DFT results

- AuBi3Co (P21/m), (001) in-plane biaxial strain of -1%: PBEsol+DMFT linear specific heat coefficient γ 6.655 mJ/(mol K²)
- Al4Ca2Pt3Zn (P-4m2): DFT-r2SCAN energy above the convex hull 34 meV per atom, atomization energy per atom 4.62 eV atom⁻¹, DOS at the Fermi level 0.48 per eV per atom, γ_band 11.4 mJ/(mol K²), theoretical density 7.43 g/cm^3, formation energy E_f calculated with spin–orbit coupling (SOC) -0.903 eV atom⁻¹
- Cu4La3O2P4 (I4/mmm): DFT-r2SCAN energy above the convex hull 0.0 meV per atom, atomization energy per atom 5.15 eV atom⁻¹, DOS at the Fermi level 0.27 per eV per atom, γ_band 8.3 mJ/(mol K²), theoretical density 6.25 g/cm^3
- Sr2Cu3Ge5 (Ibam): DFT-r2SCAN energy above the convex hull 35 meV per atom, atomization energy per atom 3.82 eV atom⁻¹, DOS at the Fermi level 0.27 per eV per atom, γ_band 6.4 mJ/(mol K²), theoretical density 6.37 g/cm^3
- AsMo3P2 (P-62c): PBEsol+DMFT linear specific heat coefficient γ 7.290 mJ/(mol K²)
- CePb7Y2 (Cmmm): DFT-r2SCAN energy above the convex hull 0.0 meV per atom, atomization energy per atom 3.69 eV atom⁻¹, DOS at the Fermi level 0.56 per eV per atom, γ_band 13.3 mJ/(mol K²), theoretical density 10.19 g/cm^3, formation energy E_f calculated with spin–orbit coupling (SOC) -0.523 eV atom⁻¹
- perovskite potassium cobalt fluoride (KCoF3) (Pm-3m): r2SCAN+U isochoric heat capacity C_V at T = 50 K 27.0 J/(mol K), isochoric heat capacity C_V at T = 100 K 65.5 J/(mol K), isochoric heat capacity C_V at T = 200 K 99.0 J/(mol K), isochoric heat capacity C_V at T = 298 K 111.5 J/(mol K), isochoric heat capacity C_V at T = 600 K 121.0 J/(mol K), isochoric heat capacity C_V at T = 1000 K 123.5 J/(mol K) [observed: heat capacity = 28.84 cal/(mol K) (298.15 K, calorimetry)]
- Sr3Ag3Au2 (Cmcm): DFT-r2SCAN energy above the convex hull 26 meV per atom, atomization energy per atom 3.11 eV atom⁻¹, DOS at the Fermi level 0.37 per eV per atom, γ_band 7.04 mJ/(mol K²), theoretical density 7.60 g/cm^3, formation energy E_f calculated with spin–orbit coupling (SOC) -0.501 eV atom⁻¹
- Cu4Ge4Ho3 (Immm): DFT-r2SCAN energy above the convex hull 0.0 meV per atom, DOS at the Fermi level 0.19 per eV per atom, γ_band 4.8 mJ/(mol K²), theoretical density 9.14 g/cm^3
- Al2PdPtY4 (Pmm2): PBEsol+DMFT linear specific heat coefficient γ 19.832 mJ/(mol K²)
- NbO4Sr2 (I4/mmm), +2% [110] uniaxial strain, lateral dimensions fixed: PBEsol+DMFT linear specific heat coefficient γ 12.992 mJ/(mol K²)
- Ge3Ni4Si (Pm): DFT-r2SCAN energy above the convex hull 21 meV per atom, atomization energy per atom 4.67 eV atom⁻¹, DOS at the Fermi level 0.27 per eV per atom, γ_band 5.12 mJ/(mol K²), theoretical density 7.71 g/cm^3
- BaO8PbTc2 (C2/m): DFT-r2SCAN energy above the convex hull 93 meV per atom, atomization energy per atom 5.15 eV atom⁻¹, DOS at the Fermi level 0.34 per eV per atom, γ_band 9.7 mJ/(mol K²), theoretical density 5.68 g/cm^3, formation energy E_f calculated with spin–orbit coupling (SOC) -1.779 eV atom⁻¹
- AuFe4Mo (F-43m), +2% biaxial strain in (001), no Poisson relaxation: PBEsol+DMFT linear specific heat coefficient γ 98.82 mJ/(mol K²)
- Ga2SSe (P-3m1): r2SCAN+rVV10 isochoric heat capacity C_V at T = 50 K 27.2 J/(mol K), isochoric heat capacity C_V at T = 100 K 56.4 J/(mol K), isochoric heat capacity C_V at T = 200 K 83.6 J/(mol K), isochoric heat capacity C_V at T = 298 K 91.6 J/(mol K), isochoric heat capacity C_V at T = 600 K 97.6 J/(mol K), isochoric heat capacity C_V at T = 1000 K 98.8 J/(mol K)
- CaNi6Si4 (P-6m2), element: Ni: r2SCAN, harmonic r2SCAN ratio of the top to the bottom of the first phonon gap (1 if gapless) 1.04, r2SCAN zero-point vibrational energy 45.6 meV per atom, harmonic vibrational entropy at 298 K from r2SCAN 267 J/(mol K), average vibrational frequency of Ni (r2SCAN) 198 cm-1, Ni-sublattice mean force constant at the r2SCAN level 152 N/m, square root of the one-axis MSD of nickel atoms at 0 K calculated with the r²SCAN functional 0.0405 Å
- amorphous B53Mg47 oxynitride with 29% N: r2SCAN+rVV10 (remark: a learned potential made the glass) vibrational entropy at 300 K 1.60 k_B per atom, zero point energy E_ZP 108 meV per atom
- Cu5NiPt2(11-20) (R3m), 3.9 Å thick: PBEsol+DMFT linear specific heat coefficient γ 23.064 mJ/(mol K²)
- Hf6CrSn2 (P-62m), +2.4% biaxial strain in the (10-10) plane: PBEsol+DMFT linear specific heat coefficient γ 19.926 mJ/(mol K²)
- amorphous Zn74In26 oxide: r2SCAN+rVV10 (remark: a learned potential made the glass) vibrational entropy at 300 K 2.85 k_B per atom, zero point energy E_ZP 57.4 meV per atom
- monoclinic AlNbO4 (C2/m): DFT-r2SCAN isochoric heat capacity C_V at T = 50 K 8.4 J/(mol K), isochoric heat capacity C_V at T = 100 K 33.6 J/(mol K), isochoric heat capacity C_V at T = 200 K 78.6 J/(mol K), isochoric heat capacity C_V at T = 298 K 105.0 J/(mol K), isochoric heat capacity C_V at T = 600 K 134.4 J/(mol K), isochoric heat capacity C_V at T = 1000 K 144.0 J/(mol K) [observed: heat capacity = 98.88 J/(mol K) (polycrystal, 273 K, DSC)]
- MgRu5Si4 (P4/mmm): DFT-r2SCAN energy above the convex hull 37 meV per atom, atomization energy per atom 5.76 eV atom⁻¹, DOS at the Fermi level 0.34 per eV per atom, γ_band 8.0 mJ/(mol K²), theoretical density 8.30 g/cm^3
- GeS7Sb4 (P21/m): r2SCAN+rVV10 isochoric heat capacity C_V at T = 50 K 97 J/(mol K), isochoric heat capacity C_V at T = 100 K 186 J/(mol K), isochoric heat capacity C_V at T = 200 K 258 J/(mol K), isochoric heat capacity C_V at T = 298 K 280 J/(mol K), isochoric heat capacity C_V at T = 600 K 294 J/(mol K), isochoric heat capacity C_V at T = 1000 K 298 J/(mol K)
- In2La2Zn15 (R-3m): DFT-r2SCAN energy above the convex hull 46 meV per atom, atomization energy per atom 2.10 eV atom⁻¹, DOS at the Fermi level 0.21 per eV per atom, γ_band 9.7 mJ/(mol K²), theoretical density 7.56 g/cm^3
- O6TiY2Zn (R3): DFT-r2SCAN vibrational contribution to the entropy at 50 K 12 J/(mol K), vibrational contribution to the entropy at 100 K 47 J/(mol K), vibrational contribution to the entropy at 200 K 129 J/(mol K), vibrational contribution to the entropy at 298 K 200 J/(mol K), vibrational contribution to the entropy at 600 K 352 J/(mol K), vibrational contribution to the entropy at 1000 K 474 J/(mol K)
- MoNb2Ti6 (P-3m1): DFT-r2SCAN energy above the convex hull 59 meV per atom, atomization energy per atom 5.15 eV atom⁻¹, DOS at the Fermi level 1.27 per eV per atom, γ_band 27.00 mJ/(mol K²), theoretical density 6.12 g/cm^3
- AuNi2Zn (I4/mmm), (001) in-plane biaxial strain of -2.25%: PBEsol+DMFT linear specific heat coefficient γ 12.876 mJ/(mol K²)
- Ni2SSe (P42/mcm): PBEsol+DMFT linear specific heat coefficient γ 14.292 mJ/(mol K²)
- FeNi (P4/nmm): DFT-r2SCAN energy above the convex hull 71 meV per atom, atomization energy per atom 4.69 eV atom⁻¹, DOS at the Fermi level 0.83 per eV per atom, γ_band 3.92 mJ/(mol K²), theoretical density 8.51 g/cm^3 [observed: FeNi (tetrataenite, P4/mmm): density = 8.28 g/cm³]
- Cr6Ge6Tb (Amm2): DFT-r2SCAN energy above the convex hull 0.0 meV per atom, DOS at the Fermi level 0.33 per eV per atom, γ_band 10.0 mJ/(mol K²), theoretical density 7.30 g/cm^3, net magnetic moment excluding 4f moments 0.00 μB per formula unit
- Cr3GaTe8Zn2 (R-3m): r2SCAN+rVV10 energy above the convex hull 37 meV per atom, atomization energy per atom 3.12 eV atom⁻¹, DOS at the Fermi level 0.016 per eV per atom, γ_band 0.6 mJ/(mol K²), theoretical density 6.18 g/cm^3, formation energy E_f calculated with spin–orbit coupling (SOC) -0.427 eV atom⁻¹
- Cd2K2O3 (P21/c): DFT-r2SCAN vibrational contribution to the entropy at 50 K 30.8 J/(mol K), vibrational contribution to the entropy at 100 K 82.6 J/(mol K), vibrational contribution to the entropy at 200 K 165.9 J/(mol K), vibrational contribution to the entropy at 298 K 225.4 J/(mol K), vibrational contribution to the entropy at 600 K 340.2 J/(mol K), vibrational contribution to the entropy at 1000 K 427.7 J/(mol K)